DFT results

Q: What does r2SCAN shifted to the HSE06 gap give for kesterite Ag$_{2}$ZnGeSe$_{4}$?
A: The n$_{∞}$ is 2.76, the electronic contribution to the dielectric constant is 7.64, the RI at 589 nm is 3.13, the optical anisotropy Δn in the long-wavelength limit is 0.023, the birefringence at a wavelength of 589 nm is 0.109 and the threshold energy for direct absorption of 1 per micrometer is 1.39 eV.

Q: What does r2SCAN+rVV10 shifted to the HSE06 gap give for CsNb$_{2}$PS$_{10}$ (space group Pc)?
A: The n$_{∞}$ is 2.42, the electronic contribution to the dielectric constant is 5.87, the RI at 589 nm is 2.59, the optical anisotropy Δn in the long-wavelength limit is 0.235, the birefringence at a wavelength of 589 nm is 0.354 and the threshold energy for direct absorption of 1 per micrometer is 2.54 eV.

Q: What does r2SCAN+rVV10 shifted to the HSE06 gap give for TlHgInF$_{2}$ (space group P2$_{1}$/m)?
A: The n$_{∞}$ is 3.06, the electronic contribution to the dielectric constant is 9.38, the RI at 589 nm is 3.72, the optical anisotropy Δn in the long-wavelength limit is 0.858, the birefringence at a wavelength of 589 nm is 1.270 and the threshold energy for direct absorption of 1 per micrometer is 0.86 eV.

Task: estimate the r2SCAN+rVV10 shifted to the HSE06 gap result for AgBrF$_{3}$ (space group P1).
Answer: n$_{∞}$ 2.34, electronic contribution to the dielectric constant 5.48, optical anisotropy Δn in the long-wavelength limit 1.344, birefringence at a wavelength of 589 nm 0.944 and threshold energy for direct absorption of 1 per micrometer 1.82 eV

Task: estimate the r2SCAN shifted to the HSE06 gap result for Cs2Sr2IrO6 (space group C2/m).
Answer: n$_{∞}$ 2.03, electronic contribution to the dielectric constant 4.14, RI at 589 nm 2.23, optical anisotropy Δn in the long-wavelength limit 0.071, birefringence at a wavelength of 589 nm 0.137 and threshold energy for direct absorption of 1 per micrometer 2.43 eV

Task: estimate the r2SCAN+rVV10 shifted to the HSE06 gap result for Cs$_{5}$AuO$_{2}$(CO$_{3}$) (space group Pmm2).
Answer: n$_{∞}$ 1.72, electronic contribution to the dielectric constant 2.96, RI at 589 nm 1.76, optical anisotropy Δn in the long-wavelength limit 0.128, birefringence at a wavelength of 589 nm 0.162 and threshold energy for direct absorption of 1 per micrometer 2.90 eV

Q: What does r2SCAN+rVV10 shifted to the HSE06 gap give for bayerite Al(OH)$_{3}$?
A: The n$_{∞}$ is 1.58, the electronic contribution to the dielectric constant is 2.49, the RI at 589 nm is 1.59, the optical anisotropy Δn in the long-wavelength limit is 0.027, the birefringence at a wavelength of 589 nm is 0.027 and the Abbe no. is 91.
In experiments on Al(OH)3 (III), the refractive index is 1.583 (at 589 nm, possibly amorphous). In experiments on Al(OH)3 (gibbsite, P21/c), the size of the birefringence is 0.023 (single crystal, at 589 nm, maximum birefringence).

Task: estimate the r2SCAN+rVV10 shifted to the HSE06 gap result for BaZnSn$_{2}$S$_{6}$ (space group C2/c).
Answer: n$_{∞}$ 2.44, electronic contribution to the dielectric constant 5.93, RI at 589 nm 2.63, optical anisotropy Δn in the long-wavelength limit 0.158, birefringence at a wavelength of 589 nm 0.205 and threshold energy for direct absorption of 1 per micrometer 2.54 eV

Task: estimate the r2SCAN shifted to the HSE06 gap result for BiCu$_{2}$O$_{2}$(AsO$_{4}$) (space group Pnma).
Answer: n$_{∞}$ 2.08, electronic contribution to the dielectric constant 4.31, RI at 589 nm 2.14, optical anisotropy Δn in the long-wavelength limit 0.109, birefringence at a wavelength of 589 nm 0.137 and Abbe no. 21

Q: What does r2SCAN shifted to the HSE06 gap give for FrTl$_{5}$F$_{6}$ (space group C2/m)?
A: The n$_{∞}$ is 1.92, the electronic contribution to the dielectric constant is 3.69, the RI at 589 nm is 1.99, the optical anisotropy Δn in the long-wavelength limit is 0.021, the birefringence at a wavelength of 589 nm is 0.024 and the Abbe no. is 20.

Task: estimate the r2SCAN shifted to the HSE06 gap result for SrSn(PO$_{4}$)$_{2}$ (space group C2/c).
Answer: n$_{∞}$ 1.64, electronic contribution to the dielectric constant 2.70, RI at 589 nm 1.66, optical anisotropy Δn in the long-wavelength limit 0.034, birefringence at a wavelength of 589 nm 0.036 and Abbe no. 69

Q: What does r2SCAN shifted to the HSE06 gap give for spinel ZnCr$_{2}$Se$_{4}$?
A: The n$_{∞}$ is 3.00, the electronic contribution to the dielectric constant is 9.00, the RI at 589 nm is 3.69, the threshold energy for direct absorption of 1 per micrometer is 1.96 eV, the computed onset energy in excess of the band gap E$_{g}$ is 0.78 eV and the threshold energy for direct absorption of 10 per micrometer is 2.28 eV.
When it is measured, the electronic permittivity is 7.8 (antiferromagnetic distorted spinel, single crystal, Lorentz fit of infrared reflectivity up to 5000 cm-1).

Task: estimate the r2SCAN+rVV10 shifted to the HSE06 gap result for Cs$_{2}$SnBr$_{2}$F$_{4}$ (space group I4/mmm).
Answer: n$_{∞}$ 1.65, electronic contribution to the dielectric constant 2.73, RI at 589 nm 1.67, optical anisotropy Δn in the long-wavelength limit 0.105, birefringence at a wavelength of 589 nm 0.119 and Abbe no. 44

Q: What does r2SCAN shifted to the HSE06 gap give for Tl2F3 (space group C2/m)?
A: The n$_{∞}$ is 1.93, the electronic contribution to the dielectric constant is 3.72, the RI at 589 nm is 2.03, the optical anisotropy Δn in the long-wavelength limit is 0.212, the birefringence at a wavelength of 589 nm is 0.328 and the threshold energy for direct absorption of 1 per micrometer is 2.85 eV.

Q: What does r2SCAN+rVV10 shifted to the HSE06 gap give for K4TlI5 (space group I4/m)?
A: The n$_{∞}$ is 1.86, the electronic contribution to the dielectric constant is 3.45, the RI at 589 nm is 1.92, the optical anisotropy Δn in the long-wavelength limit is 0.024, the birefringence at a wavelength of 589 nm is 0.038 and the Abbe no. is 18.

Task: estimate the r2SCAN shifted to the HSE06 gap result for SrCd$_{2}$O$_{3}$ (space group Immm).
Answer: n$_{∞}$ 2.12, electronic contribution to the dielectric constant 4.49, RI at 589 nm 2.22, optical anisotropy Δn in the long-wavelength limit 0.032, birefringence at a wavelength of 589 nm 0.033 and threshold energy for direct absorption of 1 per micrometer 2.82 eV

Task: estimate the r2SCAN shifted to the HSE06 gap result for Mg2InSbN4 (space group Pmn21).
Answer: n$_{∞}$ 2.27, electronic contribution to the dielectric constant 5.16, RI at 589 nm 2.45, optical anisotropy Δn in the long-wavelength limit 0.035, birefringence at a wavelength of 589 nm 0.072 and threshold energy for direct absorption of 1 per micrometer 2.29 eV

Q: What does r2SCAN+rVV10 shifted to the HSE06 gap give for C$_{6}$H$_{9}$N$_{3}$OS (space group P2$_{1}$/c)?
A: The n$_{∞}$ is 1.82, the electronic contribution to the dielectric constant is 3.31, the RI at 589 nm is 1.88, the optical anisotropy Δn in the long-wavelength limit is 0.223, the birefringence at a wavelength of 589 nm is 0.271 and the Abbe no. is 19.

Task: estimate the r2SCAN+rVV10 shifted to the HSE06 gap result for InSb (space group P4$_{2}$/mnm).
Answer: n$_{∞}$ 3.60, electronic contribution to the dielectric constant 12.9, RI at 589 nm 4.22, optical anisotropy Δn in the long-wavelength limit 0.107, birefringence at a wavelength of 589 nm 0.058 and threshold energy for direct absorption of 1 per micrometer 0.54 eV
In experiments on InSb (F-43m), the refractive index is 3.95 (at 10600 nm) and the electronic permittivity is 15.7 (optical dielectric constant).

Task: estimate the r2SCAN shifted to the HSE06 gap result for K2Na(NH2)3 (space group P42/m).
Answer: n$_{∞}$ 1.56, electronic contribution to the dielectric constant 2.42, RI at 589 nm 1.58, optical anisotropy Δn in the long-wavelength limit 0.007, birefringence at a wavelength of 589 nm 0.009 and Abbe no. 28

Task: estimate the r2SCAN+U shifted to the HSE06 gap result for LuFePoO6 (space group P-31c).
Answer: n$_{∞}$ 2.15, electronic contribution to the dielectric constant 4.63, RI at 589 nm 2.26, optical anisotropy Δn in the long-wavelength limit 0.119, birefringence at a wavelength of 589 nm 0.132 and Abbe no. 12

Q: What does r2SCAN+rVV10 shifted to the HSE06 gap give for NaInGa$_{2}$I$_{4}$ (space group P2/m)?
A: The n$_{∞}$ is 2.59, the electronic contribution to the dielectric constant is 6.69, the RI at 589 nm is 2.97, the optical anisotropy Δn in the long-wavelength limit is 0.034, the birefringence at a wavelength of 589 nm is 0.079 and the threshold energy for direct absorption of 1 per micrometer is 1.75 eV.

Q: What does r2SCAN+U shifted to the HSE06 gap give for Sr$_{9}$Ni$_{7}$O$_{21}$ (space group R-3c)?
A: The n$_{∞}$ is 2.25, the electronic contribution to the dielectric constant is 5.07, the RI at 589 nm is 2.42, the optical anisotropy Δn in the long-wavelength limit is 0.159, the birefringence at a wavelength of 589 nm is 0.212 and the threshold energy for direct absorption of 1 per micrometer is 2.69 eV.

Task: estimate the r2SCAN+rVV10 shifted to the HSE06 gap result for C$_{14}$H$_{18}$CuMo$_{4}$N$_{10}$O$_{13}$ (space group P-1).
Answer: n$_{∞}$ 1.90, electronic contribution to the dielectric constant 3.63, RI at 589 nm 1.95, optical anisotropy Δn in the long-wavelength limit 0.155, birefringence at a wavelength of 589 nm 0.164 and Abbe no. 26

Q: What does r2SCAN shifted to the HSE06 gap give for Sr$_{2}$ZnF$_{6}$ (space group Cmce)?
A: The n$_{∞}$ is 1.49, the electronic contribution to the dielectric constant is 2.22, the RI at 589 nm is 1.50, the optical anisotropy Δn in the long-wavelength limit is 0.018, the birefringence at a wavelength of 589 nm is 0.018 and the Abbe no. is 100.

Task: estimate the r2SCAN shifted to the HSE06 gap result for LiNb3Rh4Bi4 (space group I-42m).
Answer: n$_{∞}$ 4.36, electronic contribution to the dielectric constant 19.0, RI at 589 nm 6.53, optical anisotropy Δn in the long-wavelength limit 0.020, birefringence at a wavelength of 589 nm 0.411 and threshold energy for direct absorption of 1 per micrometer 1.54 eV

Task: estimate the r2SCAN+rVV10 shifted to the HSE06 gap result for C$_{12}$H$_{17}$NS (space group P2$_{1}$).
Answer: n$_{∞}$ 1.75, electronic contribution to the dielectric constant 3.07, RI at 589 nm 1.79, optical anisotropy Δn in the long-wavelength limit 0.207, birefringence at a wavelength of 589 nm 0.239 and Abbe no. 25

Task: estimate the r2SCAN+rVV10 shifted to the HSE06 gap result for CsBi3Se5 (space group Pnma).
Answer: n$_{∞}$ 3.40, electronic contribution to the dielectric constant 11.6, RI at 589 nm 4.41, optical anisotropy Δn in the long-wavelength limit 0.425, birefringence at a wavelength of 589 nm 1.029 and threshold energy for direct absorption of 1 per micrometer 1.64 eV

Q: What does r2SCAN+rVV10 shifted to the HSE06 gap give for C$_{22}$H$_{28}$Cd$_{3}$N$_{2}$O$_{14}$P$_{2}$ (space group P-1)?
A: The n$_{∞}$ is 1.71, the electronic contribution to the dielectric constant is 2.94, the RI at 589 nm is 1.74, the optical anisotropy Δn in the long-wavelength limit is 0.120, the birefringence at a wavelength of 589 nm is 0.138 and the Abbe no. is 39.

Q: What does r2SCAN+rVV10 shifted to the HSE06 gap give for Cs$_{3}$K$_{3}$CaBr$_{8}$ (space group R-3m)?
A: The n$_{∞}$ is 1.61, the electronic contribution to the dielectric constant is 2.58, the RI at 589 nm is 1.63, the optical anisotropy Δn in the long-wavelength limit is 0.011, the birefringence at a wavelength of 589 nm is 0.012 and the Abbe no. is 38.

Task: estimate the r2SCAN+rVV10 shifted to the HSE06 gap result for LiH$_{2}$F$_{3}$ (space group Pnma).
Answer: n$_{∞}$ 1.35, electronic contribution to the dielectric constant 1.83, RI at 589 nm 1.36, optical anisotropy Δn in the long-wavelength limit 0.063, birefringence at a wavelength of 589 nm 0.064 and Abbe no. 140

Task: estimate the r2SCAN shifted to the HSE06 gap result for Sr7Hf(BO3)6 (space group R-3).
Answer: n$_{∞}$ 1.70, electronic contribution to the dielectric constant 2.90, RI at 589 nm 1.72, optical anisotropy Δn in the long-wavelength limit 0.007, birefringence at a wavelength of 589 nm 0.008 and Abbe no. 60